First-principles data

RbSTeY (#160) was studied in r²SCAN, where its static dielectric constant equals 11.7.
the cesium thallium indium bromide CsTlIn2Br8 (#82) was studied in r²SCAN+rVV10, where its volume equals 37.2 Å3/atom.
Within r²SCAN shifted to the HSE06 gap, disodium hexachloropalladate (#14) is found to have an index of refraction at 589 nm along a principal axis tilted 12° from a of 2.31, a b-axis refractive index at 589 nm of 2.33 and a principal index of refraction at λ = 589 nm with vibration direction 22° from c of 2.35.
Cu at infinite dilution in niobium aluminum carbide Nb3AlC2 (#194) was studied in r²SCAN, where its Cu solution energy E_sol equals 0.86 eV, its E_sol(Cu) at the solubility limit equals 1.38 eV, its misfit volume of Cu equals 0.3 Å^3 and its excess of the dissolution enthalpy at saturation over its element-referenced value equals 0.52 eV.
Ca4Pt2In5 intermetallic (#10) was studied in r²SCAN, where its spectral extent of optical hyperbolicity equals 0.00 eV and its average imaginary part of the interband relative permittivity (800–2500 nm) equals 34.
Within MACE-MPA-0 (machine-learned potential), VNi2 intermetallic (#63) is found to have a θD from the mean sound velocity of 450.4 K.
Within r²SCAN, yttrium oxyorthogermanate (#62) (calculated at 600 K) is found to have a lattice thermal conductivity of 4.5 W/m-K, a lattice thermal conductivity κl in the absence of isotopic disorder of 4.5 W/m-K, a lattice thermal conductivity at a grain size of 100 nm of 3.2 W/m-K, a phonon thermal diffusivity of 1.5 mm²/s, a CV per unit volume of 2.94 MJ/(m³ K) and a specific-heat-weighted anharmonic phonon linewidth in percent of frequency of 4.6.
C8H8OS2 (P-1) was studied in rVV10 (remark: doubtful: the cell isn't fully relaxed), where its volume equals 10.2 Å3/atom. In experiments on C8H8OS2 (P-1), the volume is 10.56 Å³/atom (123 K, diffraction).
Within HSE, the calcium platinum antimonide Ca3PtSb2 (#62) is found to have a theoretical minimum direct band gap of 0.38 eV and a theoretical band gap in the presence of spin-orbit coupling of 0.35 eV.
Ba2CaIn2Bi4 (C2/m) was studied in r²SCAN+rVV10, where its Ba 5p orbital occupancy per atom equals 6.0, its band center ε_5p − EF of occupied Ba states equals -14.60 eV, its In 5s orbital occupancy per atom equals 1.3, its band center ε_5s − EF of occupied In states equals -5.75 eV, its In 5p orbital occupancy per atom equals 2.0 and its Bi 6s orbital occupancy per atom equals 1.8.
Within r²SCANh, CdCl2-type NiCl2 (R-3m) is found to have a theoretical minimum direct band gap of 3.94 eV. When it is measured, the band gap is 4.7 eV (single crystal, 100 K, photoconductivity).
Within r²SCAN+rVV10, benchrotrene (#11) is found to have a m*h,b of 26 mₑ and a hole effective mass mh* normal to the (001) plane of 33 mₑ.
Within r²SCAN, the titanium aluminum silicide TiAlSi (#63) is found to have a free-carrier plasma energy without interband screening of 4.45 eV, a minimum unscreened plasma energy over polarizations of 3.30 eV, an energy of the lowest plasmon mode of 18.08 eV, a solar absorptance of an opaque sample of 45 %, a T_vis of a 10 nm film of 20 % and a spectral extent of optical hyperbolicity of 0.00 eV.
Within LAK, the cesium titanium selenide CsTiSe2 (#15) is found to have a net spin moment of 0.25 μB per atom.
SrCa4Zn5 intermetallic (#123) was studied in r²SCAN (remark: metallic, and in good metals electrons carry most of the heat), where its ratio of bulk modulus to shear modulus equals 1.45, its speed of sound (longitudinal) equals 4.20 km/s, its transverse sound velocity equals 2.52 km/s, its average sound velocity equals 2.79 km/s, its Debye temperature (ΘD) equals 282 K and its κ_min equals 0.60 W/m-K.
Within HSE, a statistically disordered mixed crystal of CdGe0.75Si0.25As2 (#122) is found to have a theoretical E_gap of 0.75 eV.